1. CdI2-type SiS2 [P-3m1], +0.5% uniaxial strain parallel to [11-20]: HSE06+D3 (remark: without LO-TO splitting) ω_max(Γ) 593 1/cm; vs observed: unstrained SiS2 (bulk chain structure of edge-sharing tetrahedra, Ibam): highest zone-centre phonon 630 cm⁻¹ (Raman)
2. C20H28CuNa2O26 [C2/m]: r2SCAN+rVV10 convex hull distance ΔE_hull 95 meV per atom, cohesive energy per atom 4.79 eV per atom, mass per unit volume 1.86 g cm⁻³
3. CrFe14Ir [Cmmm]: r2SCAN+SOC orbital magnetic moment of chromium with spins along the b axis -0.004 μ_B, orbital moment per Cr atom (M ∥ c) -0.006 μ_B
4. alpha-CaF2: GW (G0W0 from r2SCAN) computed E_gap 11.55 eV; vs observed: band gap 11.92 eV